DFT results

HfTi2NiPd3As4 (space group Pm, monoclinic) by DFT-r2SCAN -> resistivity times mean free path along worst axis 314 ×10⁻¹⁶ Ω m²
As2S3 (space group P-1, triclinic) by HSE06+D3 -> volume 21 Å³ per atom; vs lab value: As2S3 (P21/c): volume 23.38 Å³/atom (diffraction)
CaPd4P3 (space group P4/mmm, tetragonal) by DFT-r2SCAN -> mean Bader basin volume (Ca) 12.6 Å³, mean Bader basin volume (Pd) 17.0 Å³, mean Bader basin volume (P) 16.2 Å³
WPt6Au (space group P4/mmm, tetragonal) by DFT-r2SCAN -> mean Bader charge (W) 1.50 e, mean Bader charge (Pt) -0.24 e, mean Bader charge (Au) -0.03 e
Hf4RhZn (space group P4/mmm) by DFT-PBEsol -> lowest optical phonon at the zone centre (negative if imaginary) 62.53 cm⁻¹, resistivity from phonons at 300 K (in the basal plane) 22.75 μΩ cm, resistivity from phonons at 300 K (along c) 44.04 μΩ cm, electron-phonon coupling constant λ 0.358, electrons' mean free path at 300 K 5.767 nm
K3SnTe3 (space group C2/m, monoclinic) by DFT-r2SCAN -> density 3.57 g/cm³, energy above competing phases 6 meV/atom, cohesive energy 2.80 eV/atom; vs lab value: K3SnTe3 (monoclinic): density 3.66 g/cm³ (X-ray density)
Ba2Cu4SnSb3 (space group P-4m2, tetragonal) by DFT-r2SCAN -> unscreened plasma energy of free electrons 2.97 eV, least unscreened plasma energy over polarisations 2.07 eV, lowest plasmon 12.14 eV, sunlight absorbed by an opaque piece 49 %, daylight through a 10 nm film 37 %, width of hyperbolic range 0.00 eV
LaPdTl (space group P-62m) by DFT-r2SCAN -> electron phonon coupling lambda 0.64, three lowest branches share of lambda 24 %, superconducting temperature 1.8 K, superconducting temperature anisotropic 1.9 K, superconducting temperature by McMillan's formula 2.0 K, superconducting temperature by Allen and Dynes formula 2.1 K
Ca5NbO6 (space group C2/m, monoclinic) by DFT-r2SCAN -> volume 13 Å³ per atom
C9H10ClNO5S (space group P-1, triclinic) by r2SCAN+rVV10 -> electron mass (at 5° from a) 2.8 m_e, electron mass (at 11° from b) 18 m_e, electron mass (at 3° from the normal to the ab plane) 35 m_e
C10H8Cl2F4Hg2O2 (space group P-1, triclinic) by r2SCAN+rVV10 -> volume 12 Å³ per atom
ordered Cd0.75Zn0.25Te (space group P-43m, cubic), vanadium substituting for Zn by DFT-HSE06 -> transition level above valence band (+1/0) 0.63 eV, transition level below conduction band (+1/0) 1.08 eV